Calculated properties

## B19 TiPd (Pmma)
r²SCAN results
mean atomic volume: 15 Å³/atom
observed: TiPd (Pm-3m): volume = 16.08 Å³/atom (diffraction)

## monoclinic AlSc5N6 (P2/m, No. 10)
GGA-PBEsol results
mean atomic volume: 11 Å³/atom

## trigonal Mo4Hf5 (P-3m1, No. 164)
GGA-PBEsol results
mean atomic volume: 18 Å³/atom

## tetragonal AgBI4 (I-4, No. 82)
r²SCAN results
mean atomic volume: 37 Å³/atom